r²SCAN+rVV10 run on tetragonal Ga₂SnTe (space group I-42d), at 300 kelvin finished: lattice contribution to the thermal conductivity = 9.3 W m⁻¹ K⁻¹, monoisotopic lattice thermal conductivity = 9.5 W m⁻¹ K⁻¹, lattice thermal conductivity at a grain size of 100 nm = 4.0 W m⁻¹ K⁻¹, phonon thermal diffusivity = 6.9 mm²/s, isochoric volumetric heat capacity = 1.35 MJ/(m³ K), heat-capacity-weighted mean anharmonic linewidth relative to frequency (%) = 1.2
r²SCAN+rVV10 run on rhombohedral P₂Se₆Zr (space group R3), at 600 kelvin finished: lattice contribution to the thermal conductivity = 1.1 W m⁻¹ K⁻¹, monoisotopic lattice thermal conductivity = 1.1 W m⁻¹ K⁻¹, lattice thermal conductivity at a grain size of 100 nm = 0.85 W m⁻¹ K⁻¹, phonon thermal diffusivity = 0.71 mm²/s, isochoric volumetric heat capacity = 1.49 MJ/(m³ K), heat-capacity-weighted mean anharmonic linewidth relative to frequency (%) = 3.5
DFT (r2SCAN) run on orthorhombic Mg₃MoN₃ (space group Cmcm), at 600 kelvin finished: lattice contribution to the thermal conductivity = 4.6 W m⁻¹ K⁻¹, monoisotopic lattice thermal conductivity = 4.6 W m⁻¹ K⁻¹, lattice thermal conductivity at a grain size of 100 nm = 3.4 W m⁻¹ K⁻¹, phonon thermal diffusivity = 1.4 mm²/s, isochoric volumetric heat capacity = 3.22 MJ/(m³ K), heat-capacity-weighted mean anharmonic linewidth relative to frequency (%) = 3.9
DFT (r2SCAN) run on tetragonal AgAlGeO₄ (space group I-4), at 600 kelvin finished: κL along a = 1.7 W m⁻¹ K⁻¹, κL along b = 1.7 W m⁻¹ K⁻¹, lattice thermal conductivity along the c axis = 1.4 W m⁻¹ K⁻¹
DFT (r2SCAN) run on alpha-S₃Tb₂, at 600 kelvin finished: lattice contribution to the thermal conductivity = 1.8 W m⁻¹ K⁻¹, monoisotopic lattice thermal conductivity = 1.8 W m⁻¹ K⁻¹, lattice thermal conductivity at a grain size of 100 nm = 1.5 W m⁻¹ K⁻¹, phonon thermal diffusivity = 0.95 mm²/s, isochoric volumetric heat capacity = 1.86 MJ/(m³ K), heat-capacity-weighted mean anharmonic linewidth relative to frequency (%) = 3.9
DFT (r2SCAN) run on trigonal F₆LiNaSi (space group P312), at 300 kelvin finished: lattice contribution to the thermal conductivity = 2.6 W m⁻¹ K⁻¹, monoisotopic lattice thermal conductivity = 2.6 W m⁻¹ K⁻¹, lattice thermal conductivity at a grain size of 100 nm = 2.2 W m⁻¹ K⁻¹, phonon thermal diffusivity = 0.91 mm²/s, isochoric volumetric heat capacity = 2.82 MJ/(m³ K), heat-capacity-weighted mean anharmonic linewidth relative to frequency (%) = 5.0
r²SCAN+U run on tetragonal CrO₆SnZr (space group P4₂nm), at 300 kelvin finished: lattice contribution to the thermal conductivity = 8.7 W m⁻¹ K⁻¹, monoisotopic lattice thermal conductivity = 8.9 W m⁻¹ K⁻¹, lattice thermal conductivity at a grain size of 100 nm = 6.1 W m⁻¹ K⁻¹, phonon thermal diffusivity = 3.2 mm²/s, isochoric volumetric heat capacity = 2.73 MJ/(m³ K), heat-capacity-weighted mean anharmonic linewidth relative to frequency (%) = 2.1
DFT (r2SCAN) run on monoclinic AsRuTe (space group P2₁/c), at 300 kelvin finished: lattice contribution to the thermal conductivity = 22 W m⁻¹ K⁻¹, monoisotopic lattice thermal conductivity = 24 W m⁻¹ K⁻¹, lattice thermal conductivity at a grain size of 100 nm = 11 W m⁻¹ K⁻¹, phonon thermal diffusivity = 12 mm²/s, isochoric volumetric heat capacity = 1.93 MJ/(m³ K), heat-capacity-weighted mean anharmonic linewidth relative to frequency (%) = 0.20
r²SCAN+U run on monoclinic AlMnO₅P (space group P2₁/c), at 300 kelvin finished: κL along a = 4.3 W m⁻¹ K⁻¹, κL along b = 5.0 W m⁻¹ K⁻¹, lattice thermal conductivity along the c axis = 6.0 W m⁻¹ K⁻¹
DFT (r2SCAN) run on green phase BaCuDy₂O₅, at 300 kelvin finished: lattice contribution to the thermal conductivity = 4.2 W m⁻¹ K⁻¹, monoisotopic lattice thermal conductivity = 4.3 W m⁻¹ K⁻¹, lattice thermal conductivity at a grain size of 100 nm = 2.8 W m⁻¹ K⁻¹, phonon thermal diffusivity = 1.7 mm²/s, isochoric volumetric heat capacity = 2.56 MJ/(m³ K), heat-capacity-weighted mean anharmonic linewidth relative to frequency (%) = 2.2
r²SCAN+rVV10 run on orthorhombic SSe₂Y₂ (space group Immm), at 300 kelvin finished: κL along a = 11 W m⁻¹ K⁻¹, κL along b = 9.5 W m⁻¹ K⁻¹, lattice thermal conductivity along the c axis = 4.5 W m⁻¹ K⁻¹
r²SCAN+U run on monoclinic AgCr₃O₈ (space group C2/m), at 300 kelvin finished: lattice contribution to the thermal conductivity = 2.7 W m⁻¹ K⁻¹, monoisotopic lattice thermal conductivity = 2.7 W m⁻¹ K⁻¹, lattice thermal conductivity at a grain size of 100 nm = 2.3 W m⁻¹ K⁻¹, phonon thermal diffusivity = 1.2 mm²/s, isochoric volumetric heat capacity = 2.27 MJ/(m³ K), heat-capacity-weighted mean anharmonic linewidth relative to frequency (%) = 2.7
r²SCAN+U run on trigonal MnO₆SeSr (space group P312), at 300 kelvin finished: κL along a = 14 W m⁻¹ K⁻¹, κL along b = 14 W m⁻¹ K⁻¹, lattice thermal conductivity along the c axis = 6.5 W m⁻¹ K⁻¹
DFT (r2SCAN) run on tetragonal K₂O₁₂P₄Sr (space group I-4), at 600 kelvin finished: κL along a = 0.75 W m⁻¹ K⁻¹, κL along b = 0.75 W m⁻¹ K⁻¹, lattice thermal conductivity along the c axis = 0.59 W m⁻¹ K⁻¹
r²SCAN+rVV10 run on ScInS3 (space group Cmc21), at 300 K finished: κL along a = 7.9 W m⁻¹ K⁻¹, κL along b = 1.4 W m⁻¹ K⁻¹, lattice thermal conductivity along the c axis = 6.0 W m⁻¹ K⁻¹
DFT (r2SCAN) run on La2EuS4 (space group I-42d), at 600 K finished: κL along a = 1.1 W m⁻¹ K⁻¹, κL along b = 1.1 W m⁻¹ K⁻¹, lattice thermal conductivity along the c axis = 1.1 W m⁻¹ K⁻¹
DFT (r2SCAN) run on rhombohedral C₂CaN₂O₂ (space group R3c), at 300 kelvin finished: lattice contribution to the thermal conductivity = 0.87 W m⁻¹ K⁻¹, monoisotopic lattice thermal conductivity = 0.89 W m⁻¹ K⁻¹, lattice thermal conductivity at a grain size of 100 nm = 0.87 W m⁻¹ K⁻¹, phonon thermal diffusivity = 0.42 mm²/s, isochoric volumetric heat capacity = 2.06 MJ/(m³ K), heat-capacity-weighted mean anharmonic linewidth relative to frequency (%) = 7.7
DFT (r2SCAN) run on trigonal GaInO₆W (space group P-31c), at 600 kelvin finished: κL along a = 3.5 W m⁻¹ K⁻¹, κL along b = 3.5 W m⁻¹ K⁻¹, lattice thermal conductivity along the c axis = 3.1 W m⁻¹ K⁻¹
DFT (r2SCAN) run on α-NbO₂ (space group I4₁/a), at 300 kelvin finished: κL along a = 5.5 W m⁻¹ K⁻¹, κL along b = 5.5 W m⁻¹ K⁻¹, lattice thermal conductivity along the c axis = 7.8 W m⁻¹ K⁻¹ [experimental value: NbO2 (I41/a): thermal conductivity 3 W/(m K) (film, 68 nm, in the basal plane, 295 K, time-domain thermoreflectance), thermal conductivity 2.9 W/(m K) (film, 52 nm, along c, 295 K, time-domain thermoreflectance)]
DFT (r2SCAN) run on tetragonal BeCd₄S₅ (space group I-4), at 300 kelvin finished: κL along a = 6.2 W m⁻¹ K⁻¹, κL along b = 6.2 W m⁻¹ K⁻¹, lattice thermal conductivity along the c axis = 5.0 W m⁻¹ K⁻¹
r²SCAN+rVV10 run on PbFCl-type BaFI, at 600 kelvin finished: lattice contribution to the thermal conductivity = 1.0 W m⁻¹ K⁻¹, monoisotopic lattice thermal conductivity = 1.0 W m⁻¹ K⁻¹, lattice thermal conductivity at a grain size of 100 nm = 0.92 W m⁻¹ K⁻¹, phonon thermal diffusivity = 0.72 mm²/s, isochoric volumetric heat capacity = 1.44 MJ/(m³ K), heat-capacity-weighted mean anharmonic linewidth relative to frequency (%) = 6.8
r²SCAN+rVV10 run on SeO2 (space group P42/mbc), at 300 K finished: lattice contribution to the thermal conductivity = 2.4 W m⁻¹ K⁻¹, monoisotopic lattice thermal conductivity = 2.5 W m⁻¹ K⁻¹, lattice thermal conductivity at a grain size of 100 nm = 2.1 W m⁻¹ K⁻¹, phonon thermal diffusivity = 1.1 mm²/s, isochoric volumetric heat capacity = 2.16 MJ/(m³ K), heat-capacity-weighted mean anharmonic linewidth relative to frequency (%) = 3.1
DFT (r2SCAN) run on orthorhombic H₈Sr₂Th (space group Immm), at 300 kelvin finished: lattice contribution to the thermal conductivity = 9.4 W m⁻¹ K⁻¹, monoisotopic lattice thermal conductivity = 9.5 W m⁻¹ K⁻¹, lattice thermal conductivity at a grain size of 100 nm = 6.4 W m⁻¹ K⁻¹, phonon thermal diffusivity = 5.7 mm²/s, isochoric volumetric heat capacity = 1.66 MJ/(m³ K), heat-capacity-weighted mean anharmonic linewidth relative to frequency (%) = 3.0
r²SCAN+rVV10 run on monoclinic AsSi (space group C2/m), at 300 kelvin finished: lattice contribution to the thermal conductivity = 26 W m⁻¹ K⁻¹, monoisotopic lattice thermal conductivity = 26 W m⁻¹ K⁻¹, lattice thermal conductivity at a grain size of 100 nm = 10 W m⁻¹ K⁻¹, phonon thermal diffusivity = 17 mm²/s, isochoric volumetric heat capacity = 1.56 MJ/(m³ K), heat-capacity-weighted mean anharmonic linewidth relative to frequency (%) = 0.36
r²SCAN+U run on monoclinic BaMnO₇P₂ (space group P2₁/c), at 600 kelvin finished: lattice contribution to the thermal conductivity = 0.96 W m⁻¹ K⁻¹, monoisotopic lattice thermal conductivity = 0.96 W m⁻¹ K⁻¹, lattice thermal conductivity at a grain size of 100 nm = 0.91 W m⁻¹ K⁻¹, phonon thermal diffusivity = 0.37 mm²/s, isochoric volumetric heat capacity = 2.56 MJ/(m³ K), heat-capacity-weighted mean anharmonic linewidth relative to frequency (%) = 7.2
r²SCAN+U run on triclinic CrF₆Nb (space group P-1), at 300 kelvin finished: κL along a = 2.9 W m⁻¹ K⁻¹, κL along b = 2.1 W m⁻¹ K⁻¹, lattice thermal conductivity along the c axis = 3.9 W m⁻¹ K⁻¹
r²SCAN+rVV10 run on BiSbTe3 (space group P21/m), at 300 K finished: κL along a = 0.60 W m⁻¹ K⁻¹, κL along b = 1.0 W m⁻¹ K⁻¹, lattice thermal conductivity along the c axis = 0.62 W m⁻¹ K⁻¹ [experimental value: BiSbTe3 (R-3m): thermal conductivity 0.6 W/(m K) (single crystal, in the basal plane, 298 K, lattice part, p-type), thermal conductivity 1 W/(m K) (lattice part, p-type)]
r²SCAN+U run on rhombohedral GeHfNi₂O₆ (space group R3), at 300 kelvin finished: lattice contribution to the thermal conductivity = 12 W m⁻¹ K⁻¹, monoisotopic lattice thermal conductivity = 12 W m⁻¹ K⁻¹, lattice thermal conductivity at a grain size of 100 nm = 5.7 W m⁻¹ K⁻¹, phonon thermal diffusivity = 3.8 mm²/s, isochoric volumetric heat capacity = 3.04 MJ/(m³ K), heat-capacity-weighted mean anharmonic linewidth relative to frequency (%) = 1.6
DFT (r2SCAN) run on monoclinic AlO₄Ta (space group P2₁/c), at 600 kelvin finished: lattice contribution to the thermal conductivity = 4.5 W m⁻¹ K⁻¹, monoisotopic lattice thermal conductivity = 4.5 W m⁻¹ K⁻¹, lattice thermal conductivity at a grain size of 100 nm = 3.9 W m⁻¹ K⁻¹, phonon thermal diffusivity = 1.2 mm²/s, isochoric volumetric heat capacity = 3.63 MJ/(m³ K), heat-capacity-weighted mean anharmonic linewidth relative to frequency (%) = 6.0
DFT (r2SCAN) run on ZnMnCrS4 (space group Imma), at 600 K (remark: metallic, and in good metals electrons carry most of the heat; the lattice part leaves out scattering by electrons, so may be too high) finished: lattice contribution to the thermal conductivity = 4.6 W m⁻¹ K⁻¹, monoisotopic lattice thermal conductivity = 4.7 W m⁻¹ K⁻¹, lattice thermal conductivity at a grain size of 100 nm = 3.0 W m⁻¹ K⁻¹, phonon thermal diffusivity = 2.1 mm²/s, isochoric volumetric heat capacity = 2.22 MJ/(m³ K), heat-capacity-weighted mean anharmonic linewidth relative to frequency (%) = 3.3
r²SCAN+U run on trirutile Fe₂O₆Te, at 300 kelvin finished: κL along a = 18 W m⁻¹ K⁻¹, κL along b = 18 W m⁻¹ K⁻¹, lattice thermal conductivity along the c axis = 20 W m⁻¹ K⁻¹
r²SCAN+U run on triclinic MgNiO₈P₂Sr (space group P-1), at 600 kelvin finished: lattice contribution to the thermal conductivity = 1.7 W m⁻¹ K⁻¹, monoisotopic lattice thermal conductivity = 1.7 W m⁻¹ K⁻¹, lattice thermal conductivity at a grain size of 100 nm = 1.5 W m⁻¹ K⁻¹, phonon thermal diffusivity = 0.54 mm²/s, isochoric volumetric heat capacity = 3.10 MJ/(m³ K), heat-capacity-weighted mean anharmonic linewidth relative to frequency (%) = 5.9